DFT results

r2SCAN+rVV10 run on brownmillerite Ba2In2O5(100) on orthorhombic RuSb2(010) finished: work of separation W_sep = 2.14 J/m^2, shortest interatomic distance across the interface = 1.98 Å, interface dipole potential step ΔV = -0.656 eV
r2SCAN meta-GGA run on Hf4C2O (C2/m, #12) finished: 5d orbital population per Hf atom (occupied states) = 2.8, occupied Hf 5d band center relative to the Fermi level = -3.16 eV, 2p orbital population per C atom (occupied states) = 3.3, occupied C 2p band center relative to the Fermi level = -3.75 eV, 2p orbital population per O atom (occupied states) = 4.8, occupied O 2p band center relative to the Fermi level = -6.98 eV
r2SCAN meta-GGA run on NdIrIn2 (Cmcm, #63) finished: Vzz(In) = 9.13 ×10²¹ V/m², quadrupole asymmetry parameter for indium = 0.33, absolute value of the nuclear quadrupole coupling constant of indium = 171 MHz, highest ν_NQR(In) = 28.2 MHz
r2SCAN with HSE06 band edges run on Sr2(CN2)Cl2 (C2/m, #12), sulfur replacing chlorine finished: E_ZPL (electron capture, initial charge 0) = 4.12 eV, relaxation energy for electron capture in charge state 0 = 0.93 eV, mean energy of the phonons coupled to electron capture by a center of charge 0 = 33 meV, lower-bound Huang-Rhys factor for capture of an electron by the defect with charge 0 = 28.3, classical CC-diagram barrier to nonradiative electron trapping by a defect of charge 0 = 2.74 eV, PL band maximum ħω_max for radiative capture of a CBM electron in charge state 0 = 3.19 eV
r2SCAN meta-GGA run on VRhB3 (Cmcm, #63) finished: σ_abs/V for a small spherical nanoparticle in water at λ = 400–700 nm = 12 μm²/μm³, σ_abs/V for a small spherical nanoparticle in water at λ = 700–1350 nm = 4.6 μm²/μm³
r2SCAN+U run on V3Si2O8 (Pc) finished: electron band mass = 13.00 m₀
r2SCAN+rVV10 run on black P finished: ΔEf = 0.00 eV per atom; vs measured: P (phase not stated): formation enthalpy = -0.182 eV/atom (relative to solid P4)
PET-OMAD-S (machine-learned potential) run on TaNbAs2 (Cm, #8) (remark: without LO-TO splitting) finished: ω_max(Γ) = 272 cm^-1
r2SCAN meta-GGA run on ReB2-type OsB2 finished: G = 199 GPa, E-modulus = 499 GPa, ν = 0.25, calculated density = 13 g/cc, bulk modulus −V(∂P/∂V) = 321 GPa, AU = 0.42; vs measured: OsB2 (Pmmn): Young's modulus = 410 GPa, bulk modulus = 343 GPa (equation of state); OsB2 (orthorhombic, Pmmn): density = 12.83 g/cm³ (theoretical density from lattice)
GW (G0W0@r2SCAN) run on magnesite (MgCO3) (R-3c) finished: computed direct band gap = 9.59 eV, Z(VBM) = 0.81, spectral weight of the quasiparticle peak at the CBM = 0.85
r2SCAN+rVV10 run on PuSnBr6 (C2/m, #12) finished: layer thickness z_max − z_min from atomic coordinates = 3.81 Å, layer-to-layer distance in the crystal = 5.75 Å, shortest interlayer contact distance d_min = 3.86 Å
r2SCAN+D3(BJ) run on MoVSe4 (Pm, #6), 2D form, 1-layer finished: work function Φ = 5.55 eV
r2SCAN with HSE06 band edges run on SrZnAsF (P4/nmm, #129), aluminum replacing zinc (remark: further charges may be stable) finished: (+/0) level relative to the valence band maximum = 1.49 eV, donor ionization energy (+/0) = 0.01 eV
r2SCAN meta-GGA run on HfZrC (C2/m) finished: spectral position of the reflectivity minimum = 510 nm, dip reflectance = 30 %
r2SCAN meta-GGA run on hexagonal Y2O2S (P-3m1, #164), (0001) slab, outermost layer O, subsurface Y finished: surface energy = 1.07 J/m^2
r2SCAN meta-GGA run on ZrCr2Al4 (I4/mmm, #139) finished: 4d orbital population per Zr atom (occupied states) = 3.3, occupied Zr 4d band center relative to the Fermi level = -1.88 eV, 3d orbital population per Cr atom (occupied states) = 5.1, occupied Cr 3d band center relative to the Fermi level = -2.53 eV, 3p orbital population per Al atom (occupied states) = 2.3, occupied Al 3p band center relative to the Fermi level = -3.57 eV
r2SCAN+rVV10 run on Sr2PaN3 (Fddd, #70), (010) slab finished: surface energy = 0.88 J/m^2
r2SCAN meta-GGA run on CaYbH2Cl2 (P4mm, #99), T = 600 K finished: median group velocity vg of the heat carriers in the direction of maximum thermal conductivity = 1.6 km/s, median lifetime of phonons carrying heat along the best-conducting direction = 2.6 ps
HSE06+SOC run on CuGaI4 (I-4), electrons finished: absolute Seebeck coefficient S(T = 600 K) at doping level N = 1e+18 cm⁻³ = -642 μV/K, absolute Seebeck coefficient S(T = 600 K) at doping level N = 1e+19 cm⁻³ = -445 μV/K, absolute Seebeck coefficient S(T = 600 K) at doping level N = 1e+20 cm⁻³ = -260 μV/K, absolute Seebeck coefficient S(T = 600 K) at doping level N = 1e+21 cm⁻³ = -108 μV/K
vdW-DF-C09 run on InAl4P4Sb (R3m, #160) finished: electron band mass = 0.34 m₀
r2SCAN+rVV10 run on CsLaP4O12 (P2_1, #4) finished: computed direct band gap = 5.98 eV
HSEsol run on KCuO2 (Cmcm) finished: computed bandgap = 2.94 eV
BEEF-vdW run on Fe3Pt (P2/m, #10) finished: lowest optical phonon frequency at Γ (imaginary shown as negative) = 89.22 cm^-1
revTPSS run on Fe2Mn3Pt (P-3m1) finished: computed bandgap = 0.00 eV